YbVO4 (I41/amd): calculated and measured properties

Bulk modulus: calculated: PET-OMat-S (machine-learned potential) 135.8 GPa; DFT-r2SCAN 146 GPa; DFT-PBEsol 153.4 GPa; DFT-HSE06 153.8 GPa | experiment: 141 GPa (powder, high-pressure X-ray diffraction in methanol-ethanol)
Lattice constant c: calculated: rVV10 6.318 Å; PBE0 6.224 Å; revPBE 6.338 Å; r²SCAN+D3 6.215 Å; vdW-DF-cx 6.228 Å; DFT (LDA) 6.134 Å; MS2 6.214 Å; DFT-PBEsol 6.171 Å; DFT-PBE 6.29 Å; DFT-HSE06 6.193 Å; SCAN 6.209 Å; BLYP 6.358 Å; DFT-r2SCAN 6.226 Å; optB86b-vdW 6.257 Å | experiment: 6.247 Å; 6.243 Å (tetragonal)
Band gap: calculated: DFT-r2SCAN 0.97 eV; optB86b-vdW 0.00 eV; RPBE 0.00 eV; AM05 0.00 eV; PBE+U 0.00 eV; PBE0 5.33 eV; HSE06, corrected for spin-orbit coupling 4.27 eV; DFT-PBEsol 0.00 eV; SCAN 1.01 eV; HSE06+D3 4.62 eV; DFT-PBE 0.00 eV; DFT (LDA) 0.00 eV; rev-vdW-DF2 0.00 eV; DFT-HSE06 4.49 eV | experiment: 3.79 eV (optical absorption)
Volume: calculated: DFT-PBE 13.38 Å³/atom; rVV10 13.35 Å³/atom; optB86b-vdW 13.07 Å³/atom; PBE0 12.9 Å³/atom; DFT-r2SCAN 12.85 Å³/atom; DFT-PBEsol 12.58 Å³/atom; revPBE 13.74 Å³/atom; DFT-HSE06 12.65 Å³/atom; SCAN 12.72 Å³/atom; revPBE+D3 13.14 Å³/atom; DFT (LDA) 12.39 Å³/atom; PBE+U 13.4 Å³/atom; optB88-vdW 13.17 Å³/atom; r²SCAN+D4 12.79 Å³/atom | experiment: 12.87 Å³/atom (diffraction)
Highest zone-center phonon (calculated without LO-TO splitting): calculated: DFT (LDA) 914 cm⁻¹; DFT-PBEsol 891 cm⁻¹; revPBE 850 cm⁻¹; PBE+U 866 cm⁻¹; DFT-PBE 866 cm⁻¹; BLYP 846 cm⁻¹; PET-OMat, harmonic, on a structure that the potential relaxed and DFT didn't 879 cm⁻¹; PBE+D3 883 cm⁻¹; AM05 888 cm⁻¹; revPBE+D3 882 cm⁻¹ | experiment: 898 cm⁻¹ (Raman); 901 cm⁻¹ (Raman)
Lattice constant a: calculated: DFT-r2SCAN 7.039 Å; DFT-HSE06 7.002 Å; DFT (LDA) 6.963 Å; HSE06+D3 6.995 Å; revPBE 7.214 Å; PBE0 7.052 Å; r²SCANh 7.025 Å; vdW-DF3-opt2 7.063 Å; optB88-vdW 7.094 Å; vdW-DF2 7.217 Å; revPBE+D3 7.089 Å; DFT-PBEsol 6.995 Å; DFT-PBE 7.144 Å; PBE+U 7.143 Å | experiment: 7.034 Å (tetragonal); 7.04 Å (diffraction)